We ran r2SCAN+rVV10 on the strontium yttrium telluride SrY₂Te₄ (Cmcm) and found that its shear modulus is 21.7 GPa, its Young's modulus (Y) is 56.2 GPa, its Poisson's ratio (μ) is 0.29, its mass per unit volume is 5.39 g/cc, its bulk modulus B is 45.1 GPa and its universal anisotropy is 0.47.
When the (001) surface of K2MoOCl5 (Pnma) (ending in Cl over OCl and Cl, from the bulk band edges) is calculated with r2SCAN+rVV10, the conduction band minimum below the vacuum level is 4.7 eV.
We ran GGA-PBEsol on the Sr-Mg-Pt-Sn compound SrMgPt₄Sn₂ (R-3m) (+0.5% uniaxial strain along [0001]) and found that its near-Fermi-level density of states (DOS, window half-width ≈ 0.2 eV) is 0.350 states/eV per atom.
When the (110) face of magnesium rhodium cobalt silicide MgRhCoSi (F-43m) (4.1 Å film) is calculated with LDA, the electron work function is 4.4 eV.
We ran r2SCAN+rVV10 and r2SCAN on the copper chromium sulfide Cu₂CrS₄ (P-42m) (remark: signs depend on the cell's orientation) and found that its piezoelectric modulus d14 is 8.7 pC/N and its piezoelectric modulus d36 is 7.2 pC/N.
In the lab, NiNb2O6 (Pbcn) shows a volume of 11.16 Å³/atom (diffraction). We ran r2SCAN+U on NiNb2O6 (C2/m) and found that its mean atomic volume is 11 A^3/atom.
We ran r²SCAN on the molybdenum chromium carbide MoCr₂C (Cmcm) and found that its net magnetic moment μ is 0.0 μB per atom.
When SnZn3S2Se2 (Cmm2) is calculated with MACE-MPA-0 (machine-learned potential) (remark: without LO-TO splitting), the maximum zone-center phonon frequency (no LO-TO splitting) is 292 cm-1.